Crystal  Symmetry  System  experiment  Theory  Remark  Result
AmV2(P2O7)2  P-1  -  -  hybrid DFT (HSE06)  -  calculated smallest valence-to-conduction band separation at the same k-point 0.20 eV
dinickel boride (101) on lutetium niobate (110), fit 2  -  -  -  r2SCAN+rVV10 with HSE06 band edges  this method failed a lab check: a barrier's change between two metals on one substrate  n-type SBH 2.09 eV; p-type SBH 3.12 eV
crystalline Zr₃AlN₄ on an a-HfO₂ substrate  -  -  -  r2SCAN with HSE06 band edges  a learned potential made the glass; doubtful  p-type SBH 2.949 eV
perovskite gadolinium orthogallate  -  -  -  hybrid DFT (HSE06)  -  volume per atom 11.2 A^3/atom
MgGa₄O₇  C2/c  at 600 K  -  DFT (r2SCAN)  -  median group speed of heat-carrying modes in the direction of best heat conduction 2.5 km s⁻¹; τ_median of heat carriers along the axis of largest κ 4.1 ps
amorphous 61SiO₂–39CaO (mol%)  -  -  -  r2SCAN+rVV10  a learned potential made the glass  electronic contribution to the dielectric constant 2.58; static dielectric constant 7.99
Pb₆CdSTe₆  R3m  +1.5% biaxial strain in the (0001) plane  -  DFT-PBEsol  -  lowest optical-branch frequency at the BZ center (negative for an imaginary mode) 22.52 1/cm
K3Pm3ThSe8  R-3m  -  -  r2SCAN+rVV10  -  CBM effective mass 0.70 m₀
CuPtAl2  Pmmm  -  -  r2SCAN+SOC  -  E_form -0.61 eV atom⁻¹
Ag3SnF7  Cm  -  -  DFT (r2SCAN)  -  maximum longitudinal piezoelectric stress coefficient 0.32 C/m²; magnitude of the hydrostatic piezoelectric strain constant 4.8 pC/N; square of the maximum thickness-mode electromechanical coupling factor 2.0 %; maximum thickness-shear electromechanical coupling coefficient k² 6.4 %; maximum effective transverse piezoelectric coefficient e31,f 0.56 C/m²
Zr6Co2Ir  Immm  -  -  DFT (r2SCAN)  -  L* 81; a* value -1; b* value 2; C* 2
Ba6HfO8  Fm-3m  at 300 K  -  DFT (r2SCAN)  -  median mean free path Λ of thermal energy carriers 7.1 nm; median speed of heat-carrying phonons 2.4 km s⁻¹; median heat-carrier lifetime 3.7 ps
zinc-blende Ge₀.₅Si₀.₅  F-43m  -  -  r2SCAN with the gap of HSE06, with independent particles  -  maximum refractive index over all polarization directions at a wavelength of 1550 nm 3.48
Ba₂InZrSe₅  Cmc2₁  -  -  r2SCAN+rVV10  -  E_form -1.70 eV atom⁻¹
PrCuCd  P-62m  (10-10) surface, top layer Pr, then Cu  -  DFT (r2SCAN)  -  change in distance of the outermost Pr atoms from the slab midplane on relaxation -0.17 Å
LaNi₂C₄  I4₁/amd  -  -  DFT-PBEsol  without LO-TO splitting  ω_max(Γ) 757 1/cm
V₃B₂  P4/mbm  -1.6% biaxial strain in the (001) plane  unstrained V3B2 (P4/mbm): volume = 10.02 Å³/atom (diffraction)  DFT (r2SCAN)  -  volume per atom 9.6 A^3/atom
Mn₂Co₄GaGe  R-3m  -  -  r2SCAN+SOC  -  spin-only saturation magnetization μ₀M_s 1.18 T
C₁₂H₁₂Br₂N₈  C2/c  -  -  r2SCAN+rVV10  -  NN C–H separation 1.08 Å; NN N–N separation 1.31 Å; NN C–N separation 1.33 Å; NN C–C separation 1.39 Å; NN C–Br separation 1.97 Å
Ta₂Mo₃  P4/mmm  -  -  DFT (r2SCAN)  -  real part of the dielectric function at 633 nm -2.9; imaginary part of the dielectric function at 633 nm 20
ScHf₃C₄  P2/c  -  -  DFT (r2SCAN)  -  Sc-site Vzz 0.18 ×10²¹ V/m²; EFG asymmetry parameter η at the Sc site 0.13; size of the Sc NMR quadrupolar coupling CQ 0.945 MHz; frequency of the uppermost Sc NQR line 0.202 MHz
Hf₂Nb₅  R-3m  -  -  DFT (r2SCAN)  -  lowest optical-branch frequency at the BZ center (negative for an imaginary mode) 22.77 1/cm
Rb5LiO2Te  P4/mmm  Rb vacancy, site 1a at 0 0 0  -  r2SCAN+rVV10 with HSE06 band edges  further charges may be stable  trap level Et − Ev (0/-1) 0.63 eV; trap depth Ec − Et (0/-1) 1.32 eV
ordered PbZr₀.₂Ti₀.₈O₃  Cmm2  (150) surface  -  r2SCAN+rVV10  -  surface ionization potential (IP) 5.67 eV